Computed values

Task: estimate the r2SCAN result for Ni5B2 (C2/c).
Answer: volume 9.1 Å³/atom

When VPt (P4/mmm) is measured, the volume is 14.08 Å³/atom (diffraction).
Q: What does MEAM (force field) give for L10 VPt?
A: The volume is 14.0 Å³/atom.

Task: estimate the r2SCAN result for La2Co3Si (R-3m).
Answer: volume 16.6 Å³/atom

Q: What does r2SCAN give for Sc3Pd4In (P4/mmm)?
A: The volume is 17.7 Å³/atom.

Task: estimate the r2SCAN result for Ti2Nb3Zn2 (C2/m).
Answer: volume 16.7 Å³/atom

Q: What does GFN1-xTB (tight binding) give for ordered Sn0.25Si0.25Ge0.5 (Pmm2) (at 4.5 GPa)?
A: The volume is 24.2 Å³/atom.

Task: estimate the LDA result for YCu4Al (F-43m).
Answer: volume 14.0 Å³/atom

Experimentally, Mg2SiO4 (Pnma) has a volume of 10.33 Å³/atom (298 K, diffraction).
Task: estimate the SevenNet-0+D3(BJ) (machine-learned potential) result for Mg2SiO4 (magnesium orthosilicate) (Cmc21).
Answer: volume 8.6 Å³/atom

Q: What does r2SCAN give for Ca4RhN (C2/c)?
A: The volume is 24.2 Å³/atom.

Q: What does PET-OMAD-S (machine-learned potential) give for ordered Ge0.5Sn0.5O2 (P2/c)?
A: The volume is 10.5 Å³/atom.

Task: estimate the r2SCAN result for LiLaNi (Cmcm).
Answer: volume 22.3 Å³/atom

Task: estimate the r2SCAN result for Sr3Y(BO3)3 (BOYS) (R-3).
Answer: volume 13.0 Å³/atom

Task: estimate the PET-MAD-S 1.6 (machine-learned potential) result for Pt3AgIn2 (P4/mmm).
Answer: volume 17.1 Å³/atom

Task: estimate the r²SCAN+U result for Li4Ni3Co3Sn2O16 (Cm).
Answer: volume 9.6 Å³/atom

In experiments on AgIn2 (I4/mcm), the volume is 22.17 Å³/atom (diffraction).
Task: estimate the optB88-vdW result for AgIn2 (P63/mmc).
Answer: volume 23.9 Å³/atom

Task: estimate the r2SCAN result for BaSiV2O8 (P-3m1).
Answer: volume 14.3 Å³/atom

Q: What does r2SCAN give for Fe3Ir2 (C2/m)?
A: The volume is 13.0 Å³/atom.

Task: estimate the MACE-MPA-0 (machine-learned potential) result for PtCoAl (Pnma).
Answer: volume 13.5 Å³/atom

Task: estimate the PBEsol result for Ni2PdPtSi2 (P21/m) (2/2 superlattice).
Answer: volume 12.5 Å³/atom

Q: What does r2SCAN give for LaYNiPd (Amm2)?
A: The volume is 22.7 Å³/atom.

Q: What does BEEF-vdW give for Ca4Au3Sb (I4/mmm)?
A: The volume is 26.2 Å³/atom.

Task: estimate the r²SCAN+D3(BJ) result for HfZr2NbS8 (C2/m).
Answer: volume 21.6 Å³/atom

Q: What does r²SCAN+U give for KMn5(SeO3)6 (C2/c)?
A: The volume is 14.6 Å³/atom.

Task: estimate the PET-OMAD-S (machine-learned potential) result for LaPtIn3 (I4mm) (under biaxial strain of +1% in the (001) plane) (remark: doubtful: it relaxed to a cell whose proportions differ from the given one's by over 8%).
Answer: volume 24.4 Å³/atom